First-principles data

Within r²SCAN, BaZrO3 [Imma] is found to have an energy above hull of 0.0 meV/atom, a cohesive energy of 6.85 eV/atom and a density of 6.18 g/cm³. When BaZrO3 (Pm-3m) is measured, the density is 6.26 g/cm³ (pycnometry).
Within r²SCAN, Ca3Rh4Sn4 [#217] is found to have an interband ε2 (3 eV) of 8.6 and an interband ε2 (5 eV) of 6.5.
MnTiSnO6 [P42nm] was studied in r2SCAN+U shifted to the HSE06 gap, where its refractive index at long wavelengths equals 2.36, its electronic permittivity equals 5.58, its refractive index at 589 nm equals 2.49, its birefringence at long wavelengths equals 0.129, its birefringence at 589 nm equals 0.128 and its onset of direct absorption at 1 per μm equals 3.22 eV.
Within QSGW, tetragonal magnesium fluoride ((110) plane strained biaxially by +2%) is found to have a calculated band gap of 13.53 eV. Experiment gives unstrained MgF2 (P42/mnm) a band gap of 12.4 eV (reflectance).
Within r²SCAN, Pb4SSe3 [#160] is found to have a volume of 37.1 Å³/atom.
Within r2SCAN+rVV10, CsLi2ErI6 [#148] is found to have a mean electron effective mass of 1.90 m_e.
Within r²SCAN, ZnRhF6(0001) [#148] (terminated by 3 F over Rh, from the bulk band edges) is found to have a surface ionization energy of 9.12 eV.
Hf2Ni4ZnIn [P-3m1] was studied in r²SCAN, where its unscreened plasma energy of free electrons equals 4.68 eV, its least unscreened plasma energy over polarisations equals 4.40 eV, its lowest plasmon equals 14.16 eV, its plasmonic quality −ε1/ε2 at 633 nm equals 0.03, its sunlight absorbed by an opaque piece equals 45 % and its daylight through a 10 nm film equals 35 %.
Cr2AlB2 [Cmmm] was studied in OFR2, where its calculated band gap equals 0.00 eV.
YbFe2Ge2(001) [#139] (terminated by half a layer of Yb over Ge) was studied in r²SCAN, where its tensile surface stress averaged over directions equals 1.4 N/m.
Within HSE, Cs2NaPt3IrTe6 [#166] is found to have a calculated least direct gap of 1.63 eV.
Ni2Si(001) on MgF2(100) was studied in r2SCAN+rVV10 (remark: this method failed a lab check: work of separation), where its work of separation equals 0.473 J/m².
Mo2Mn3Si [R-3m] was studied in r²SCAN, where its states at the Fermi level per eV per atom of its element (Mo 4d) equals 0.66, its states at the Fermi level per eV per atom of its element (Mn 3d) equals 0.60 and its states at the Fermi level per eV per atom of its element (Si 3p) equals 0.12.
Within GGA-PBEsol, Rb2Si3Te5 [#12] (remark: without LO-TO splitting) is found to have a highest zone-center phonon frequency of 313 cm-1.
Within r²SCAN, Ca3Cu2Zn2As4(10-11) [#164] (terminated by Ca (out of CaAs) over Cu, As (out of CaAs) and As) is found to have a work function of 2.78 eV.
Within HSE06+SOC, wurtzite indium antimonide [#186] is found to have a undoped Seebeck coefficient with scattering by density of states (300 K) of -202 μV/K, a undoped Seebeck coefficient with scattering by density of states (600 K) of -102 μV/K and a undoped Seebeck coefficient with scattering by density of states (900 K) of -74 μV/K.
Ca2InSnN [#123] was studied in r²SCAN, where its shear modulus equals 44.6 GPa, its Young's modulus equals 109 GPa, its Poisson ratio equals 0.22, its density equals 5.00 g/cm³, its hydrostatic bulk modulus equals 64.5 GPa and its universal anisotropy index equals 0.40.
Na3CeU2Se6 [#12] was studied in r2SCAN+rVV10, where its electron mass (along a) equals 0.31 m_e, its electron mass (along b) equals 0.32 m_e and its electron mass (normal to the ab plane) equals 0.66 m_e.
Within r²SCAN, type-II clathrate Ge [Fd-3m] (at 600 K) is found to have a frequency below which heat is carried (50%) of 38 cm-1 and a frequency below which heat is carried (90%) of 91 cm-1.
Within r2SCAN with HSE06 band edges, a vanadium-on-Sn antisite defect in SrSnV2O8 [#15] is found to have a zero phonon line (electron capture at charge +1) of 2.54 eV, a relaxation energy (electron capture at charge +1) of 0.67 eV, a mean phonon energy (electron capture at charge +1) of 95 meV, a lower bound on the Huang Rhys factor (electron capture at charge +1) of 7.1, a classical barrier to nonradiative capture (electron capture at charge +1) of 1.30 eV and an emission peak if radiative (electron capture at charge +1) of 1.87 eV.
NbPd3 on top of GaN(10-10) was studied in r2SCAN with HSE06 band edges (remark: this method failed its lab check), where its electron barrier equals 0.74 eV and its hole barrier equals 2.42 eV.
Within PET-OMAD-S (machine-learned potential), IrAsS [#29] is found to have a lowest optical phonon at the zone centre (negative if imaginary) of 114.7 cm⁻¹, a mean lattice thermal conductivity at 300 K of 36.91 W/(m K) and a mean lattice thermal conductivity at 300 K with a single isotope of each element of 37.34 W/(m K).
Within r²SCAN, Ce2Co3Si5 [#72] (remark: metallic, and in good metals electrons carry most of the heat) is found to have a bulk over shear modulus of 1.59, a longitudinal sound speed of 6.38 km/s, a transverse sound speed of 3.73 km/s, a mean sound speed of 4.14 km/s, a Debye temperature of 498 K and a minimum lattice thermal conductivity of 1.3 W/(m K).
Within HSE, lead hafnate (PbHfO3) [#12] is found to have a lattice constant a of 11.02 Å, a lattice constant b of 3.993 Å, a lattice constant c of 7.008 Å, a density of 9.410 g/cm³, a mean distance to the nearest neighbour of 2.086 Å and a β of the conventional cell of 96.98 °.